DFT results

Ta$_3$HfC$_4$ (space group Pm$\bar{3}$m, No. 221)
functional: PET-OMAD-S (machine-learned potential)
mean coefficient of linear thermal expansion at T = 300 K: 5.552 ppm/K
Grüneisen parameter at 300 K: 1.766
constant-pressure heat capacity at 300 K: 148.80 J/(mol K)
S at 298.15 K: 171.04 J/(mol K)

NbIr3 (space group Pm-3m)
functional: PET-OMAD-S (machine-learned potential)
mean coefficient of linear thermal expansion at T = 300 K: 6.026 ppm/K
Grüneisen parameter at 300 K: 2.038
constant-pressure heat capacity at 300 K: 96.24 J/(mol K)
S at 298.15 K: 135.24 J/(mol K)

B2 MoTa
functional: DFT (PBEsol)
mean coefficient of linear thermal expansion at T = 300 K: 5.542 ppm/K
Grüneisen parameter at 300 K: 1.695
constant-pressure heat capacity at 300 K: 48.26 J/(mol K)
S at 298.15 K: 63.92 J/(mol K)

body-centered cubic Na, started as bcc
functional: DFT-LDA
remark: doubtful
mean coefficient of linear thermal expansion at T = 300 K: 56.76 ppm/K
Grüneisen parameter at 300 K: 1.254
constant-pressure heat capacity at 300 K: 26.42 J/(mol K)
S at 298.15 K: 48.26 J/(mol K)
expt.: linear thermal expansion coefficient 72 10⁻⁶/K (295 K), Grüneisen parameter 1.2 (bcc), heat capacity 28.28 J/(mol K) (bcc), standard entropy 12.2 cal/(mol K) (298 K, heat capacity integration)

B2 NiAl (space group Pm-3m), at 7.5 GPa
functional: DFT (PBEsol)
mean coefficient of linear thermal expansion at T = 300 K: 9.634 ppm/K
Grüneisen parameter at 300 K: 1.826
constant-pressure heat capacity at 300 K: 44.90 J/(mol K)
S at 298.15 K: 48.12 J/(mol K)
expt.: NiAl (B2 (CsCl type), Pm-3m) at ambient pressure: linear thermal expansion coefficient 15.1 10⁻⁶/K; NiAl (Pm-3m) at ambient pressure: heat capacity 10.984 cal/(mol K) (298 K); NiAl (cubic, Pm-3m) at ambient pressure: standard entropy 54.1 J/(mol K) (298 K)

rock-salt YAs
functional: DFT (PBEsol)
mean coefficient of linear thermal expansion at T = 300 K: 10.09 ppm/K
Grüneisen parameter at 300 K: 1.514
constant-pressure heat capacity at 300 K: 48.32 J/(mol K)
S at 298.15 K: 67.30 J/(mol K)

c-BAs
functional: PET-OMAD-S (machine-learned potential)
mean coefficient of linear thermal expansion at T = 300 K: 3.966 ppm/K
Grüneisen parameter at 300 K: 0.754
constant-pressure heat capacity at 300 K: 34.82 J/(mol K)
S at 298.15 K: 32.98 J/(mol K)
expt.: linear thermal expansion coefficient 3.85 10⁻⁶/K (zinc blende, 298 K, temperature-dependent X-ray diffraction), Grüneisen parameter 0.84 (300 K, from measured expansion), heat capacity 34.98 J/(mol K) (300 K, handbook value), standard entropy 31.5 J/(mol K) (298 K)

ordered Mg$_{0.25}$Zn$_{0.75}$S (space group P$\bar{4}$3m, No. 215)
functional: DFT (PBEsol)
mean coefficient of linear thermal expansion at T = 300 K: 5.850 ppm/K
Grüneisen parameter at 300 K: 0.693
constant-pressure heat capacity at 300 K: 44.84 J/(mol K)
S at 298.15 K: 57.26 J/(mol K)